[r2SCAN] tetragonal PtBe2Al intermetallic [I4/mmm]: theoretical density = 8.68 g/cm³, energy relative to the most stable decomposition products = 172 meV/atom, atomisation energy per atom = 4.75 eV/atom, N(E_F) = 0.15 per eV per atom
[HSE06@PBE] monoclinic In2GeSiO7 [Cm]: theoretical energy gap = 4.3 eV
[VASP (PBEsol)] (Mg, O)-codoped GaAs (10^19 and 10^17.5 cm⁻³, respectively) grown at 550 °C and an anion share of 0.5 (remark: in holes, at the solubility limit): doping limit in cm⁻³ (log10) = 16.28
[r2SCAN] L12 scandium trialuminide: V/N = 17 Å³/atom
[PBEsol+DMFT at 600 K, paramagnetic] cubic barium chromium ruthenium oxide (Ba2CrRuO6) [Fm-3m], double counting: following, kelvin: 600: DMFT gap in the paramagnetic phase = 1.3 eV, largest long-lived local moment along one axis in paramagnetic DMFT = 2.9 μB, largest DMFT instantaneous on-site magnetic moment (z component) = 3.04 μB
[r2SCAN] NaAlF4 [C2/m]: V/N = 14 Å³/atom; vs expt.: NaAlF4 (Cmcm): volume = 11.84 Å³/atom (diffraction)
[linear response in PBEsol] tetragonal RaAu2 intermetallic [I41/amd]: electron-phonon coupling constant λ = 0.31
[an independent-particle absorption spectrum (r2SCAN, shifted to HSE06's gap)] skutterudite Rh2Ge3S3 (remark: by direct transitions alone, 0.29 eV above the indirect gap): photon energy at which the absorption coefficient reaches 1 μm⁻¹ = 1.43 eV
[r2SCAN] LaRh6Be4 [P-6m2]: theoretical density = 9.02 g/cm³, energy relative to the most stable decomposition products = 216 meV/atom, atomisation energy per atom = 5.15 eV/atom, N(E_F) = 0.82 per eV per atom
[r2SCAN] cubic lanthanum chloride [Fm-3m]: theoretical min. direct gap = 2.858 eV; vs expt.: LaCl3 (P63/m): band gap = 7.0 eV
[PBEsol] rhombohedral magnesium germanium nitride [R3m], +1.2% biaxial strain parallel to (0001): V/N = 12 Å³/atom
[MACE-MPA-0 (machine-learned potential)] tetragonal zinc tantalate [P42/mnm]: lowest Γ-point phonon frequency excluding acoustic modes (imaginary reported as negative) = 41.17 1/cm
[PBE] rhombohedral Ba5Te4S [R-3m]: ΔH_f = -1.9 eV/atom
[r2SCAN, of the electrons alone] monoclinic niobium dioxide [P21/c]: refractive index = 3.324, optical anisotropy Δn = 0.359
[PBE] zinc-blende CdTe [F-43m], -3% uniaxial strain along [111]: average electron effective mass = 0.07 m_e; vs expt.: unstrained CdTe (zincblende, F-43m): electron mass = 0.0963 m_e (band edge)
[r2SCAN] UTa2C3 [P-3m1]: ΔH_f = -0.6 eV/atom